First-principles data

formula & space group & functional & r2SCAN E$_{g}$ w/ SOC [eV] & observed \\
\hline
hexagonal CsCdCl$_{3}$ & P6$_{3}$/mmc, #194 & r2SCAN+SOC & 3.28 & optical gap 4.75 eV (optical absorption) \\
La$_{3}$YS$_{6}$ & R$\bar{3}$, #148 & r2SCAN+SOC & 3.08 & - \\
Ag$_{3}$PdCl$_{7}$ & Cm, #8 & r2SCAN+SOC & 0.34 & - \\
KCaBO$_{3}$ & P6$_{3}$/mmc, #194 & r2SCAN+SOC & 4.09 & - \\
NaAgZn$_{2}$F$_{6}$ & C2/c, #15 & r2SCAN+SOC & 2.56 & - \\
ZnBe$_{3}$Se$_{4}$ & P$\bar{4}$3m, #215 & r2SCAN+SOC & 3.03 & - \\
Ba$_{2}$CaPbF$_{8}$ & I4/mmm, #139 & r2SCAN+SOC & 4.81 & - \\
ordered Rb$_{2.5}$K$_{0.5}$Bi & P$\bar{6}$m2, #187 & r2SCAN+SOC & 0.00 & - \\